wurtzite AlN (space group P63mc), Hf on Al's site next to Zn on Al's site / HSE / spin magnetic moment in the +1 charge state 1 μB / spin magnetic moment in the 0 charge state 0 μB / spin magnetic moment in the -1 charge state 1 μB
Pb5CdS6 (space group C2/m) / LDA / computed min. direct gap 0.746 eV
CaCrO5As (space group C2/c) / HSE / computed direct gap Eg^dir 3.67 eV
SnS2, sheet / GGA-PBEsol / ionization potential (IP) 6.73 eV
hP12-tungsten diboride / LAK / average volume per atom 9.3 Å3/atom; vs expt.: volume = 8.91 Å³/atom (diffraction)
silver vanadium trioxide (space group C2/m) / HSE06+BSE / EB of the lowest-lying direct exciton 0.860 eV / excitation energy of the lowest-lying bright excitonic state 2.510 eV
ZnIrTa (space group Cmcm) / r²SCAN / bulk modulus B0 226 GPa
Mg3CaSi4O12 (space group C2) / r²SCAN / upper bound on the polarization switching barrier 276 meV per atom / polar double-well depth (upper bound) 276 meV per atom / upper bound on the ideal switching field 185 MV/cm / energy difference ΔE (non-polar reference minus polar structure) 276 meV per atom